First-principles data

formula; symmetry; system; theory; remark; result; observed
Si₄CSn₃; Cm; -; GGA-PBEsol; -; highest zone-centre vibration of the computed cell 796.4 cm⁻¹; -
palladium gallium phosphide Pd₅GaP; P4/mmm; -; GGA-PBEsol; -; volume 14.5 Å³/atom; -
Sr6CaMg2; C2/m; -; r²SCAN; -; elastic constant (C46) 1.3 GPa; -
ZrGe2N4; R-3m; -; HSE06+D3; -; formation energy -0.62 eV/atom; -
TlAlPo2; I4/mcm; +3% biaxial strain in the (001) plane; rSCAN; -; "energy relative to the unstrained cell 7.415 meV/atom; mean in-plane stress, positive in tension 1.121 GPa"; -
Y-Ir-Pt-Zn compound Y₃Ir₂PtZn₃; P6̄2m; -; r²SCAN; -; "unscreened plasma energy of free electrons 3.65 eV; least unscreened plasma energy over polarisations 3.29 eV; lowest plasmon 14.02 eV; plasmonic quality −ε1/ε2 at 633 nm 0.40; sunlight absorbed by an opaque piece 38 %; daylight through a 10 nm film 26 %"; -
calcium magnesium nitride Ca₆Mg₂N; Fm3̄m; -; r²SCAN; -; "log moment slope with log volume -0.36; hydrostatic bulk modulus 28.3 GPa"; -
chalcopyrite CuBS₂; -; -; r²SCAN; -; highest polar longitudinal frequency 683 cm-1; -
Os₂YGeAs; I4mm; -; HSE; -; formation energy -0.56 eV/atom; -
potassium lithium arsenide KLi₂As; R3̄m; substitutional Se impurity at the As site, 1 in 16; GGA-PBEsol; doubtful; "net spin moment of the cell 0.000 μB; largest spin moment on one atom 0.000 μB"; -
Ba-Sr-Ca compound Ba₁₂SrCa₆; R3̄; -; r²SCAN; -; "mean Bader basin volume (Ba) 53.5 Å³; mean Bader basin volume (Sr) 57.0 Å³; mean Bader basin volume (Ca) 65.9 Å³"; -
ZnBeSeTe; P3m1; -; SevenNet-l3i5 (machine-learned potential); -; formation energy -0.53 eV/atom; -
rubidium strontium manganese fluoride Rb₃SrMn₂F₉; P3̄m1; -; r²SCAN+U; -; mean electron effective mass 0.50 m_e; -
Zr-Ag compound Zr₃Ag₅; P4/mmm; -; r²SCAN; -; "permittivity at 633 nm (ε1) -16; permittivity at 633 nm (ε2) 24"; -
magnesium cobalt germanide MgCo₂Ge; Fm3̄m; -; r²SCAN; -; net magnetic moment 0.00 μB/atom; -
zirconium chloride ZrCl₄; P2₁/c; -; r²SCAN+rVV10; -; volume 26.6 Å³/atom; ZrCl4 (P2/c): volume = 27.82 Å³/atom (diffraction)
RbSb₂Se₄; P1̄; -; HSE; -; calculated least direct gap 1.98 eV; -
copper nickel zirconium oxide Cu₃Ni₄ZrO₁₂; Im3̄; -; r²SCAN; -; "Curie temperature 407 K; mean field temperature 611 K; Curie Weiss temperature 611 K; magnon bandwidth 508 meV"; -
SrPdAg4; F-43m; -; r²SCAN; -; "interband ε2 (3 eV) 6.7; interband ε2 (5 eV) 4.8"; -
NbLaCaBaO₆; I4̄; -; GGA-PBEsol; doubtful; hole mass (harmonic mean over directions) 2.580 m_e; -
Cs2AgBiBr6; Fm-3m; +1.5% biaxial strain in the (001) plane; HSE; -; calculated band gap 2.16 eV; unstrained Cs2AgBiBr6 (Fm-3m): band gap = 1.96 eV (indirect)
K3Zn2NiF9; P-3m1; -; r²SCAN+U; -; electron mass (in the ab plane) 4.7 m_e; -
CdGeN₂; Pna2₁; substitutional C impurity at the N site, site 4a at 0.11 0.16 0.42; r²SCAN with HSE06 band edges; -; "unpaired electrons (charge +3) 0.00; unpaired electrons (charge +1) 2; unpaired electrons (charge 0) 1; unpaired electrons (charge -1) 0.00"; -
ScHf4Ag2B8; P3m1; -; r²SCAN; -; phonon-limited resistivity at 300 K 25.3 μΩ cm; -